Computed values

compound	symmetry	lab value	functional	cell volume per atom [Å^3/atom]
InGa2P3	C2221	-	GGA-PBEsol	21.7
CsCl-type LiPb	-	volume = 21.84 Å³/atom (diffraction)	PET-OMAD-S (machine-learned potential)	21.6